Calculated properties

| Formula | Space group | Case | Theory | Remark | Result | measured |
|---|---|---|---|---|---|---|
| Cs2BiReO6 | C2/c | - | r2SCAN meta-GGA | - | computed bandgap energy 1.75 eV | - |
| ZrSnSe4 | P2/m | sheet, 1 layer | DFT-LDA | - | cleaving energy 0.22 J/m^2 | - |
| CaP2Zn2 | P-3m1 | at p = 20 GPa | DFT (PBEsol) | without LO-TO splitting | ω_max(Γ) 377 cm⁻¹ | - |
| AsFeO4 | I41md | - | r2SCANh | - | formation energy per atom -1.47 eV per atom | AsFeO4 (P21/c): formation enthalpy = -899 kJ/mol (298.15 K, calorimetry) |
| B11 AgZr | - | at p = 9 GPa | optB88-vdW | - | DOS near EF (about ±0.2 eV) 0.533 states/eV per atom; avg. Fermi velocity vF 5.267 10⁵ m/s | - |
| CHfOTi | P4/mmm | keeping the TiHfCN lattice | DFT (PBEsol) | - | DOS near EF (about ±0.2 eV) 0.396 states/eV per atom; avg. Fermi velocity vF 6.228 10⁵ m/s; intraband plasma frequency ωp (isotropic average) 6.444 eV; basal-plane Drude plasma energy ħω_p 6.821 eV; free-carrier plasma energy in the c direction 5.613 eV; direction-averaged ρλ 8.103 10⁻¹⁶ Ω m² | - |
| bcc Na | - | - | r2SCAN meta-GGA | - | ρ(300 K) 3.0 uOhm cm | resistivity = 4.6 μΩ cm (bcc, 293 K) |
| BeCoGa2Th | I4mm | - | r2SCAN meta-GGA | - | calculated density 8.74 g/cc; formation energy with respect to competing phases 161 meV per atom; cohesive energy Ec 4.38 eV per atom; electronic density of states at the Fermi level N(EF) 0.41 per eV per atom | - |
| AlIn2N3 | I-4m2 | uniaxial [001] strain of +1.2% | HSE06@PBE | - | computed bandgap energy 1.46 eV | - |
| KPtSbO4 | Pnma | - | r2SCAN meta-GGA | - | magnetic moment per atom 0.00 μB/atom | - |
| Li2CrO4 | I-42d | - | r2SCAN meta-GGA | - | calculated density 2.67 g/cc; formation energy with respect to competing phases 13 meV per atom; cohesive energy Ec 4.70 eV per atom | Li2CrO4 (phenacite structure, R-3): density = 2.426 g/cm³ |
| Cr5V3O16 | P1 | - | r2SCAN+U | - | mean atomic volume 9.8 Å³/atom | - |
| Na2S3Sn | Cc | - | r2SCAN meta-GGA | - | formation energy per atom -0.94 eV per atom | - |
| LiS8V4 | P63/mmc | - | DFT (PBEsol) | - | computed bandgap energy 0.00 eV | - |
| Pd3Hg | I4/mmm | - | r2SCAN meta-GGA | - | r2SCAN logarithmically averaged phonon energy ħω_log 11.0 meV; product λ⟨ω²⟩ of EPC constant and mean square phonon frequency 29 meV² | - |
| ordered Ti0.5Hf0.5C | P4/mmm | - | r2SCAN meta-GGA | - | single-crystal elastic constant C33 520.9 GPa; single-crystal elastic constant C44 182.5 GPa; VRH Poisson's ratio 0.195; longitudinal wave speed cL in a polycrystal 7.400 km/s; S-wave velocity of the polycrystalline material 4.553 km/s; Debye temperature derived from elastic moduli 664.5 K | - |